According to r2SCAN, FrSiH3 in Pnma has a field gradient Vzz (Fr) of -5.09 ×10²¹ V/m², a field gradient's asymmetry (Fr) of 0.60, a field gradient Vzz (Si) of -6.23 ×10²¹ V/m² and a field gradient's asymmetry (Si) of 0.08.
At the r2SCAN+rVV10 level, CoAl(110) on Ta2B(101) (CuAl2 structure) shows a work of separation of 4.26 J/m², a work of adhesion (at most twice the metal's surface energy) of 4.26 J/m², a contact angle of 53 degrees and a spacing of 1.83 Å.
According to r2SCAN, NaZn2(SeO3)2(OH) in Pnma has an electron mass (along b) of 0.94 m_e, an electron mass (along a) of 1.3 m_e and an electron mass (along c) of 2.7 m_e.
At the r2SCAN with HSE06 band edges level, N vacancy in Ca3N2 in R-3c (remark: further charges may be stable) shows a zero phonon line (hole capture at charge +1) of 0.95 eV, a relaxation energy (hole capture at charge +1) of 0.29 eV, a mean phonon energy (hole capture at charge +1) of 44 meV, a lower bound on the Huang Rhys factor (hole capture at charge +1) of 6.5, a classical barrier to nonradiative capture (hole capture at charge +1) of 0.39 eV and an emission peak if radiative (hole capture at charge +1) of 0.67 eV.
At the HSE12 level, a sheet of Hf3Ti2S5Se5 in Cm (1 layer) shows a theoretical band gap of 1.16 eV.
According to LAK, ZnPd2Y in P6_3/mmc (remark: doubtful: it includes the strain energy of another functional's geometry) has a formation energy of -0.72 eV/atom.
According to r2SCAN, the antimony-fluorine pair (Sb_Sn–F_O) in rutile tin(IV) oxide in P4_2/mnm has a lowest energy found relative to the nearest pair (charge +2, 3.61 Å apart) of -0.32 eV, a lowest energy found relative to the nearest pair (charge +2, 3.81 Å apart) of -0.27 eV, a lowest energy found relative to the nearest pair (charge +2, 4.26 Å apart) of -0.37 eV, a lowest energy found relative to the nearest pair (charge +2, 4.67 Å apart) of -0.27 eV and a lowest energy found relative to the nearest pair (charge +2, 4.83 Å apart) of -0.35 eV.
At the r2SCAN level, CrSiPO in P4/nmm shows a net magnetic moment of 0.00 μB/atom.
According to r2SCAN+rVV10, ordered Ba0.5Sr0.5As2 in Pm has a field gradient Vzz (Ba) of 4.44 ×10²¹ V/m², a field gradient's asymmetry (Ba) of 0.69, a quadrupole coupling size (Ba) of 25.3 MHz, a highest NQR line (Ba) of 13.6 MHz, a field gradient Vzz (Sr) of -1.45 ×10²¹ V/m² and a field gradient's asymmetry (Sr) of 0.87.
According to HSE06, InZnCaBa(110) in F-43m (13.9 Å thin film) has a work function of 2.91 eV.
According to r2SCAN, SnCr2Ag2S6 in C2/m (at T = 600 K) has a lattice thermal conductivity within one 100 nm grain (a) of 2.0 W/(m K), a lattice thermal conductivity within one 100 nm grain (b) of 1.9 W/(m K) and a lattice thermal conductivity within one 100 nm grain (c) of 2.1 W/(m K).
According to HSE06+D3, a neutral selenium vacancy in tungsten(IV) selenide in P6_3/mmc (selenium-rich environment) has a formation energy of 3.43 eV.
At the r2SCAN+rVV10 level, TcFr2Cl6 in Fm-3m shows a highest NQR line (Cl) of 14.5 MHz.
At the HSE06 level, SnAl4Se7 in Pmn2_1 shows a theoretical least direct gap of 3.14 eV, a theoretical band gap with spin-orbit coupling of 3.00 eV and a theoretical least direct gap with spin-orbit coupling of 3.09 eV.
At the r2SCAN level, Sn3CoSr in I4mm shows a states at Fermi level with spin-orbit coupling of 0.43 per eV per atom.
According to r2SCAN, Rh5NiV2 in I4/mmm has a shear modulus of 152 GPa, a Young's modulus of 383 GPa, a Poisson ratio of 0.26, a density of 10.7 g/cm³, a hydrostatic bulk modulus of 266 GPa and a universal anisotropy index of 0.43.
At the r2SCAN+rVV10 level, TbSm2Cs3Te6 in C2/m (remark: 4f levels left out) shows an energy above hull of 1 meV/atom, a density of 5.66 g/cm³ and a formation energy with spin-orbit coupling of -1.664 eV/atom.
At the r2SCAN + SOC level, ZnN2H6Se4 in P2_1 (remark: The undoped crystal's own electrons and holes change the coefficient by 10 μV/K or more up to 10¹⁸ per cm³ at 900 K, and the second set's often at heavier doping and lower temperature too. Those values hang on the gap, and on giving electrons and holes the same relaxation time. r2SCAN usually makes a gap too narrow. HSE06 gives these bands a gap of 1.80 eV) shows a undoped conductivity over relaxation time (best conducting, 600 K) of 0.00012 ×10¹⁸ per Ω m s, a undoped conductivity over relaxation time (best conducting, 900 K) of 0.013 ×10¹⁸ per Ω m s, a undoped conductivity over relaxation time (second, 600 K) of 5.4e-05 ×10¹⁸ per Ω m s, a undoped conductivity over relaxation time (second, 900 K) of 0.0055 ×10¹⁸ per Ω m s, a undoped conductivity over relaxation time (third, 600 K) of 2.3e-05 ×10¹⁸ per Ω m s and a undoped conductivity over relaxation time (third, 900 K) of 0.0020 ×10¹⁸ per Ω m s.
According to r2SCAN, CoNi7 in R-3m has a formation energy of 0.09 eV/atom.
At the HISS level, PtTe in R3m shows a density of states within about 0.2 eV of the Fermi level of 0.328 states/eV per atom.
At the r2SCAN level, IrRuNiTa in Pmmm shows a resistivity times mean free path along worst axis of 14.3 ×10⁻¹⁶ Ω m².
According to r2SCAN, a Lu/ZnTe(001) Schottky contact has an interface energy of -1.73 J/m².
At the r2SCAN level, AlPd3La4 in Pmm2 shows a field gradient Vzz (Al) of 1.62 ×10²¹ V/m², a field gradient's asymmetry (Al) of 0.60, a quadrupole coupling size (Al) of 5.73 MHz and a highest NQR line (Al) of 1.62 MHz.
According to r2SCAN, FeCaAsF in P4/nmm (at T = 300 K) has a lattice thermal conductivity of 7.1 W/(m K), an isotopically pure lattice thermal conductivity of 7.1 W/(m K), a lattice thermal conductivity in 100 nm grains of 5.0 W/(m K), a lattice thermal diffusivity of 3.1 mm²/s, an isochoric heat capacity of 2.31 MJ/(m³ K) and a heat capacity weighted anharmonic linewidth percent of frequency of 1.1.
At the r2SCAN level, Sn4Sc3Ba2 in P2_1/c shows a nearest neighbours (Sc–Sn) of 2.98 Å, a nearest neighbours (Sn–Sn) of 2.98 Å and a nearest neighbours (Ba–Sn) of 3.42 Å.
According to r2SCAN+U, V3Na2F8 in C2/m has an energy above hull of 33 meV/atom and a density of 3.32 g/cm³.
According to r2SCAN, the (0001) surface of La2Rh3Ir in R-3m (ending in half a plane of Ir over La) has a surface energy of 1.68 J/m2.
At the PBEsol level, Sn3PO4F3 in P1 (cell parameters taken from Ge3PO4F3) (remark: without LO-TO splitting) shows a highest zone-center phonon frequency of 1037 cm-1. In the lab, unstrained Sn3PO4F3 (R3) shows a highest zone-centre phonon of 1058 cm⁻¹ (powder, FTIR absorption in KBr).
At the r2SCAN with HSE06 band edges level, Mn on In's site in Sr2In2O5 in C2/m (remark: further charges may be stable) shows a transition level above valence band (+2/+1) of 0.70 eV, a transition level below conduction band (+2/+1) of 2.33 eV, a transition level above valence band (+1/0) of 1.80 eV and a transition level below conduction band (+1/0) of 1.23 eV.
According to r2SCAN, the (210) surface of MgO2 in Pa-3 (ending in O over Mg, from the bulk band edges) has a surface ionization energy of 6.23 eV.
At the r2SCAN with HSE06 band edges level, Pb3Ni on amorphous Al2O3 (remark: a learned potential made the glass; doubtful) shows a hole barrier of 4.258 eV.
According to PBEsol, SnIn in P4/mmm (ε_[100] = -2%, uniaxial) (remark: doubtful: the k-mesh, or the interpolation on it, may be too coarse) has a lowest optical phonon at the zone centre (negative if imaginary) of 19.17 cm⁻¹.